orthorhombic Mg2ScO2(BO3) in Pbam, #55 by HSE06 hybrid DFT => ε_inf 3.12, index of refraction 1.77, refractive index anisotropy (Δn) 0.029, normal-incidence reflectance below the band gap 0.077, electronic dipole polarizability 8.89 Å³ per formula unit
orthorhombic CuAsSe2 in Pna21, #33, (100) face, 7.6 Å film by DFT-LDA => VBM depth below vacuum 5.20 eV
monoclinic Na2PuSe2S in C2/m, #12 by r2SCAN shifted to the HSE06 gap => computed blueshift of the absorption onset from the bandgap 0.22 eV, threshold energy for direct absorption of 10 per micrometer 1.78 eV, direct optical absorption coefficient α at λ = 589 nm 20 per μm, ideal solar cell efficiency for a 0.5 μm thick absorber with direct absorption only 26.3 %
cubic Ra2YMoO6 in Fm-3m, #225 by DFT-LDA (remark: doubtful: it includes the strain energy of another functional's geometry) => enthalpy of formation -3.18 eV/atom
rhombohedral Sc6SeO12 in R-3, #148, at 300 K by r2SCAN meta-GGA => phonon frequency below which 50% of the heat is carried 92 cm-1, phonon frequency below which 90% of the heat is carried 244 cm-1
tetragonal La4Cu4O4SSe3 in P4mm, #99, neutral O vacancy (VO), 32-atom cell, from the pure elements by r2SCAN+D3(BJ)-ATM => defect formation energy 6.65 eV
Pb3(IO3)2Cl4 in C2/c by r2SCAN meta-GGA => 3p orbital population per Cl atom (occupied states) 5.5, Cl 3p-band center vs. VBM (occupied states) -1.30 eV, 2p orbital population per O atom (occupied states) 4.9, O 2p-band center vs. VBM (occupied states) -2.49 eV
ramsdellite-type TiO2 by r2SCAN+rVV10 => shear modulus μ 62 GPa, tensile modulus 152 GPa; vs experiment: TiO2 (phase not stated): Young's modulus = 280 GPa (typical, dense ceramic); TiO2 (rutile, P42/mnm): shear modulus = 113.1 GPa
tetragonal Sc5PdGa4 in P4/mmm, #123, (110) face, 9.4 Å film by r2SCAN+SOC (remark: doubtful: it includes the strain energy of another functional's geometry) => E_surf 1.29 J m⁻²
trigonal Co2Ge2Si in P-3m1, #164 by MACE-MPA-0 (machine-learned potential) => bulk modulus 180 GPa
tetragonal InPS4 in I-4, #82 by DFT (PBEsol) => volume per atom 23.8 A^3/atom; vs experiment: volume = 23.87 Å³/atom (diffraction)
tetragonal ZrAl3 by r2SCAN meta-GGA => resistivity–mean free path product along the worst axis 30.9 ×10⁻¹⁶ Ω m²
rhombohedral Sc(H2PO4)3 in R3c, #161 by r2SCAN meta-GGA => highest polar LO phonon frequency 3508 cm-1
trigonal Tl4As2O7 in P-3m1, #164 by r2SCAN meta-GGA => mh (∥ ab) 2.9 m₀, hole effective mass along [001] 0.71 m₀
orthorhombic B4PAs2Sb in Pmm2, #25 by GFN1-xTB (tight binding) => lowest q = 0 optical phonon frequency ν_opt (minus sign if imaginary) 97.67 cm-1
HfTiSe4 in P2/m by HSE06 + SOC => σ/τ in the direction of maximum conductivity at zero doping and T = 300 K 0.017 ×10¹⁸ per Ω m s, σ/τ in the direction of maximum conductivity at zero doping and T = 600 K 0.73 ×10¹⁸ per Ω m s, σ/τ in the direction of maximum conductivity at zero doping and T = 900 K 3.3 ×10¹⁸ per Ω m s, second-largest principal value of intrinsic σ/τ at 300 K 0.017 ×10¹⁸ per Ω m s, second-largest principal value of intrinsic σ/τ at 600 K 0.71 ×10¹⁸ per Ω m s, second-largest principal value of intrinsic σ/τ at 900 K 3.2 ×10¹⁸ per Ω m s